DFT results

r2SCAN meta-GGA run on vacancy-ordered double perovskite Rb2PdBr6 in Fm-3m finished: volume per atom = 31.9 Å3/atom; vs observed: volume = 27.94 Å³/atom (diffraction)
r2SCAN+U run on Fe6O(PO4)4(OH)2·H2O in C2, monoclinic finished: volume per atom = 10.6 Å3/atom; vs observed: Fe3P2H2O10 (P21/c): volume = 10.50 Å³/atom (110 K, diffraction)
r2SCAN meta-GGA run on Na1 Se2 Ta1 in P63/mmc, hexagonal finished: volume per atom = 20.2 Å3/atom
r2SCAN+rVV10 run on B1 Ba1 N3 Sr2 in P4mm, tetragonal finished: volume per atom = 18.4 Å3/atom
DFT (PBEsol) run on AlB2-type scandium diboride, -1.6% biaxial strain in the (10-10) plane finished: volume per atom = 9.6 Å3/atom; vs observed: unstrained ScB2 (P6/mmm): volume = 10.08 Å³/atom (diffraction)
r2SCAN+D3 run on ordered Hg2Br0.5Cl0.5 in R3m, rhombohedral finished: volume per atom = 27.2 Å3/atom
r2SCAN meta-GGA run on Bi1 Li3 O4 in P42/mnm, tetragonal finished: volume per atom = 10.0 Å3/atom
r2SCAN+rVV10 run on Cd2 Cs1 Se3 in C2/m, monoclinic, no spin finished: volume per atom = 34.1 Å3/atom
DFT (PBE) run on wurtzite zinc oxide finished: volume per atom = 12.5 Å3/atom; vs observed: volume = 11.80 Å³/atom (diffraction)
r2SCAN meta-GGA run on stannous pyrophosphate (Sn2P2O7) in I41md, tetragonal finished: volume per atom = 39.5 Å3/atom; vs observed: Sn2P2O7 (P-1): volume = 15.01 Å³/atom (93 K, diffraction)
DFT (PBEsol) run on delta-titanium hydride in Fm-3m, cubic, -4.5% biaxial strain in the (001) plane finished: volume per atom = 6.8 Å3/atom; vs observed: unstrained TiH2 (Fm-3m): volume = 7.42 Å³/atom (diffraction)
r2SCAN+rVV10 run on Be3 N5 Re1 Zn1 in Cc, monoclinic finished: volume per atom = 9.2 Å3/atom
DFT (PBEsol) run on Ga1 N3 Sc1 Y1 in P3m1, trigonal finished: volume per atom = 11.6 Å3/atom
HSE06 hybrid DFT run on Al2SeS2 in C2/m finished: volume per atom = 19.8 Å3/atom
SevenNet-l3i5+D3(BJ) (machine-learned potential) run on Janus SnSSe in P3m1, trigonal finished: volume per atom = 24.5 Å3/atom
AM05 run on half-Heusler ScNiSb in F-43m, cubic finished: volume per atom = 18.3 Å3/atom
r2SCAN+rVV10 run on Ba1 Bi1 Cl6 K1 in Pc, monoclinic finished: volume per atom = 32.1 Å3/atom
r2SCAN meta-GGA run on ordered Cd0.25Hg0.75Te in P-43m, cubic finished: volume per atom = 35.5 Å3/atom
r2SCAN meta-GGA run on Cd5 O20 Sn1 Ti7 in P1, triclinic finished: volume per atom = 11.4 Å3/atom
HSE06 hybrid DFT run on As2 Be2 Cd1 in P-3m1, trigonal finished: volume per atom = 16.8 Å3/atom
DFT (PBE) run on Eu3 Ga8 in Immm, orthorhombic finished: volume per atom = 22.3 Å3/atom; vs observed: volume = 22.66 Å³/atom (diffraction)
r2SCAN+rVV10 run on H7 Ir1 Sr1 in Cmcm, orthorhombic finished: volume per atom = 9.7 Å3/atom
r2SCAN meta-GGA run on As2 Na2 Ni1 Ru1 in Ibam, orthorhombic finished: volume per atom = 18.3 Å3/atom
r2SCAN meta-GGA run on chalcopyrite zinc germanium arsenide in I-42d, tetragonal finished: volume per atom = 22.5 Å3/atom; vs observed: volume = 22.40 Å³/atom (diffraction)
PET-MAD-S 1.6 (machine-learned potential) run on wurtzite AlN in P63mc, -0.75% uniaxial strain along [11-20] finished: volume per atom = 10.4 Å3/atom; vs observed: unstrained AlN (P63mc): volume = 10.43 Å³/atom (diffraction)
DFT (PBE) run on Mn1 V1 in P4/nmm, tetragonal finished: volume per atom = 11.9 Å3/atom; vs observed: Mn1 V1 (Pm-3m): volume = 12.19 Å³/atom (diffraction)
r2SCAN+U run on Ac2 Ni2 O5 in Pbam, orthorhombic finished: volume per atom = 13.5 Å3/atom
r2SCAN meta-GGA run on O3 Se2 V2 Y2 in I4/mmm, tetragonal finished: volume per atom = 15.8 Å3/atom
r2SCAN meta-GGA run on F1 Lu1 O10 Rb2 Si4 in P21/m, monoclinic finished: volume per atom = 15.2 Å3/atom; vs observed: volume = 15.16 Å³/atom (298 K, diffraction)
r2SCAN+rVV10 run on K1 Se2 Tl1 in I4/mcm, tetragonal finished: volume per atom = 28.5 Å3/atom
DFT (PBE) run on Ca1 Rb1 S4 U2 in R-3m, rhombohedral finished: volume per atom = 24.6 Å3/atom
r2SCAN+U run on Ra3Sr2Fe3O12 in R3 finished: volume per atom = 14.6 Å3/atom